Simulation summary

Compound; Symmetry; System; observed; Theory; Average volume per atom [Å³/atom]
Fe1 Mn1 Ru2; P4/mmm; -; -; DFT (r2SCAN); 13.2
Al1 O6 Pb2 Ta1; P4/mmm; ordered P4/mmm structure with 33% unlike-atom pairs; -; PET-OMAD-S (machine-learned potential); 12.2
Cl6 O1 S1 Ti1; P-1; P = 1 GPa; -; PET-OMAD-S+D3(BJ) (machine-learned potential); 21.2
InB6P7; Imm2; -; -; DFT-PBEsol; 12.9
Ge1 Pt1 S1 Te1; C2/m; -; -; DFT-PBEsol; 20.5
Pd3 Pt3 Y2; Pmmm; (001) biaxial strain, ε = +2%; -; DFT-PBEsol; 16.9
Sr4Zn3Ga; Pmm2; -; -; DFT (r2SCAN); 31.2
Zr2InC MAX phase; -; -; -; DFT (r2SCAN); 18.4
B2 C1 Ni2 U1; I4/mmm; uniaxially strained by +1.5% along [110]; -; DFT-PBEsol; 10.4
Mn1 Sc1 Si1; P-62m; -; -; DFT (r2SCAN); 16.5
Ac1 Ag1 Cl5 Tl1; C2/c; -; -; r²SCAN+rVV10; 31.1
A15 V3Si; Pm-3n; -; volume = 13.15 Å³/atom (diffraction); MACE-MPA-0 (machine-learned potential); 12.7
Cu1 La2 Zn1; P4/mmm; -; -; DFT (r2SCAN); 25.4
Cd2 K2 Sn1 Te4; C2/m; -; -; PET-OMat-S (machine-learned potential); 36.3
Fe2 Ni9 Si1; P4/mmm; -; -; DFT (r2SCAN); 10.7
Ag1 Nb6 Ta1; Pm-3; -; -; BLYP; 19.0